First-principles data

At the r2SCAN+SOC level, Li2HfTeO6 (R3) shows a valence spin splitting of 6 meV and a conduction spin splitting of 0.00 meV.
At the r2SCAN+rVV10 level, C21H17AsO (P21) shows an energy above hull of 202 meV/atom, a cohesive energy of 5.19 eV/atom and a density of 1.51 g/cm³.
At the r2SCAN+rVV10 with HSE06 band edges level, Fm-3m SrF2(110) on Pa-3 RuSe2(100) shows a valence offset (film less substrate) of -4.02 eV and a conduction offset (film less substrate) of 3.83 eV.
According to r2SCAN meta-GGA, Zr2Ru12Si7 (P-6) has a permittivity at 633 nm (ε1) of 3.8 and a permittivity at 633 nm (ε2) of 24.
At the DFT (PBEsol) level, trimanganese silicide (Pm-3n) shows a computed band gap of 0.00 eV. As measured, Mn3Si (Fm-3m) has a band gap of 0 eV (a metal, no gap).
According to r2SCAN+rVV10, Rb2La2US6 (C2/m) has an energy of formation of -2.06 eV per atom.
According to r2SCAN+rVV10, Nb2O5 (001) covered by Zr3AlN (010) (remark: this method failed a lab check: work of separation) has a work of separation of 3.21 J/m².
At the r2SCAN+D3(BJ) level, ordered In0.875Ga0.125Te0.375Se0.625 (P3m1) (pressure: 4.5 GPa) shows a volume of 27.8 Å³ per atom.
According to r2SCAN meta-GGA, La2MgIr3Sb4 (P-4m2) has a nearest neighbours (Ir–Sb) of 2.62 Å, a nearest neighbours (Mg–Sb) of 2.76 Å and a nearest neighbours (La–Sb) of 3.46 Å.
According to r2SCAN with HSE06 band edges, C on O's site in Sc2(SeO3)3 (P63/m) (site 12i at 0.17 0.75 0.58) (remark: further charges may be stable) has a zero phonon line (hole capture at charge 0) of 2.86 eV, a relaxation energy (hole capture at charge 0) of 1.72 eV, an emission peak if radiative (hole capture at charge 0) of 1.14 eV and an emission width at 300 K (hole capture at charge 0) of 0.78 eV.
According to r2SCAN meta-GGA, Pt3Al (Pm-3m) (-0.8% biaxial strain in the (110) plane) has a lowest optical phonon at the zone centre (negative if imaginary) of 97.01 cm⁻¹.
At the r2SCAN+rVV10 level, NaGaTe2 (I4/mcm) shows a bulk modulus of 27 GPa.
According to r2SCAN+SOC, mobile electrons in orthorhombic zinc tantalate has a highest power factor over relaxation time (300 K) of 7.3 ×10¹⁰ W/(m K² s), a highest power factor over relaxation time (600 K) of 16 ×10¹⁰ W/(m K² s) and a highest power factor over relaxation time (900 K) of 23 ×10¹⁰ W/(m K² s).
At the r2SCAN meta-GGA level, SrMgAgSi2 (I-4m2) shows a mean Bader basin volume (Sr) of 18.8 Å³, a mean Bader basin volume (Mg) of 6.6 Å³, a mean Bader basin volume (Ag) of 24.2 Å³ and a mean Bader basin volume (Si) of 27.8 Å³.
According to r2SCAN meta-GGA, Y3Ga2Ge3 (I4cm) has a resistivity times mean free path along worst axis of 33.3 ×10⁻¹⁶ Ω m².
At the r2SCAN+rVV10 level, non-crystalline Al18.9Hf11Sc7.9O62.2 (remark: a learned potential made the glass) shows a harmonic heat capacity (100 K) of 0.157 J/(g K), a harmonic heat capacity (150 K) of 0.257 J/(g K), a harmonic heat capacity (200 K) of 0.341 J/(g K), a harmonic heat capacity (250 K) of 0.408 J/(g K), a harmonic heat capacity (300 K) of 0.458 J/(g K) and a harmonic heat capacity (400 K) of 0.525 J/(g K).
At the r2SCAN+rVV10 level, Na3Np2PuSe6 (C2/m) shows a magnetisation of 0.48 T.
According to r2SCAN meta-GGA, Sr2Ag3AlSn4 (P-4m2) has a nearest neighbours (Ag–Sn) of 2.71 Å, a nearest neighbours (Al–Sn) of 2.81 Å and a nearest neighbours (Sr–Ag) of 3.47 Å.
According to r2SCAN+U, Na4CaFe4(PO4)6 (C2) has an energy above hull of 0.0 meV/atom and a density of 3.42 g/cm³.
At the r2SCAN+rVV10 level, non-crystalline C:H (56 at.% C and 44 at.% H, ρ = 1.779 g/cm³) (remark: a learned potential made the glass) shows a harmonic heat capacity (500 K) of 1.73 J/(g K) and a harmonic heat capacity (600 K) of 1.99 J/(g K).
At the r2SCAN meta-GGA level, Na4Sc3US8 (R-3m) shows a site moments (Sc) of 0.08 μB and a site moments (U) of 2.31 μB.
According to r2SCAN+rVV10, FeAl3Si2 (110) covered by Li (111), fit 2 has a work of separation of 1.91 J/m², a shortest distance across of 2.39 Å and a contact potential of -1.45 eV.
At the r2SCAN+U level, KCo(SO4)2 (C2/m) shows a hole mass (at 8° from a) of 3.3 m_e, a hole mass (along b) of 5.1 m_e and a hole mass (at 8° from the normal to the ab plane) of 20 m_e.
At the r2SCAN+SOC level, positive charge carriers (holes) in cubic lanthanum aluminium oxide shows a highest power factor over relaxation time (300 K) of 44 ×10¹⁰ W/(m K² s), a highest power factor over relaxation time (600 K) of 92 ×10¹⁰ W/(m K² s) and a highest power factor over relaxation time (900 K) of 130 ×10¹⁰ W/(m K² s).
According to r2SCAN+D3(BJ)-ATM+SOC, B7P4Sb3 (R3m) (remark: doubtful: it includes the strain energy of another functional's geometry) has an energy of formation of 0.01 eV per atom.
According to TPSS, columbium carbide (P-6m2) (remark: doubtful: it includes the strain energy of another functional's geometry) has an energy relative to the rocksalt structure of 426.6 meV/atom.
According to r2SCAN+rVV10, C9H6O (P212121) has a nearest neighbours (C–H) of 1.08 Å, a nearest neighbours (C–C) of 1.21 Å and a nearest neighbours (C–O) of 1.22 Å.
At the r2SCAN+SOC level, holes in RbPbPS4 (P212121) shows a highest power factor over relaxation time (300 K) of 13 ×10¹⁰ W/(m K² s), a highest power factor over relaxation time (600 K) of 21 ×10¹⁰ W/(m K² s) and a highest power factor over relaxation time (900 K) of 25 ×10¹⁰ W/(m K² s).
According to HSE06 hybrid DFT, I-42d MgGeAs2(100) on F-43m AlAs(100), fit 2 (remark: not checked against measurements) has a valence offset (film less substrate) of 0.17 eV and a conduction offset (film less substrate) of -0.28 eV.
At the r2SCAN+U and HSE06 level, BiCrTiO6 (P42nm) shows an elastic constant (C11) of 243 GPa, an elastic constant (C12) of 169 GPa, an elastic constant (C13) of 145 GPa, an elastic constant (C33) of 414 GPa, an elastic constant (C44) of 96.3 GPa and an elastic constant (C66) of 200 GPa.
According to r2SCAN meta-GGA, ordered Ba0.25Sr0.75TiO3 (P4/mmm) has an energy of formation of -3.45 eV per atom.
According to r2SCAN+U, FePtSbO6 (P-31c) has an electrons per atom (filled shells, Fe 3d) of 5.6, a band centre from the valence band top (filled shells, Fe 3d) of -6.62 eV, an electrons per atom (filled shells, Pt 5d) of 7.6, a band centre from the valence band top (filled shells, Pt 5d) of -3.84 eV, an electrons per atom (filled shells, Sb 5s) of 0.7 and a band centre from the valence band top (filled shells, Sb 5s) of -8.56 eV.